Computed values

Compound & Symmetry & Case & Method & Remark & Result & observed \\
\hline
MoFe2B4 & Immm & - & DFT-r2SCAN & - & modulus of elasticity in shear 193 GPa; Young modulus 465 GPa; Poisson ratio 0.20; D$_{calc}$ 7.11 g/cc; incompressibility K 261 GPa; universal elastic anisotropy (A$_U$) 0.07 & Young's modulus = 404 GPa (nanoindentation) \\
Co$_2$MnSi(110)/BeTe(110) Schottky contact & - & - & r2SCAN+rVV10 with HSE06 band edges & this method failed a lab check: a barrier's change between two metals on one substrate & n-type barrier height 0.977 eV; p-type barrier height 1.41 eV & - \\
Sr2Cu2US5 & C2/m & at 300 K & DFT-r2SCAN & - & median free path of the heat carriers 28 nm; median phonon group velocity (heat-carrying modes) 2.2 km/s; median relaxation time of heat-carrying phonons 12 ps & - \\
cubic C$_{53}$O (111) surface & F$\bar{4}$3m & - & DFT-r2SCAN & may be polar & specific surface energy 4.79 J m⁻² & - \\
orthorhombic intermetallic In$_2$Sn$_4$Bi & Cmmm & - & DFT-r2SCAN & - & reflectance at 450 nm 85 %; reflectance at 550 nm 83 %; reflectance at 633 nm 85 %; reflectance at 650 nm 85 % & - \\
orthorhombic Sr$_3$AcFe$_2$O$_8$ (strontium actinium iron oxide) & Amm2 & - & r2SCAN+U & - & density-of-states mass of conduction electrons 7.5 m0; effective density of states in the conduction band at 300 K 5.2e+20 cm⁻³; splitting between the lowest CB and the next like-spin CB 0.02 eV; effective mass (holes) 1.1 m0; valence band DOS mass 4.3 m0; effective valence band density of states (300 K) 2.2e+20 cm⁻³ & - \\
rhombohedral TlGdTe$_2$ (thallium gadolinium telluride) & R$\bar{3}$m & (0001) surface plane, terminated by a half layer of Tl, with Te beneath, from the bulk band edges & DFT-HSE06 & - & surface ionization potential 3.47 eV & - \\
orthorhombic Ca$_8$BiSbTe$_4$Br$_2$ & C222 & - & DFT-HSE06 & doubtful & average electron effective mass 0.34 m0 & - \\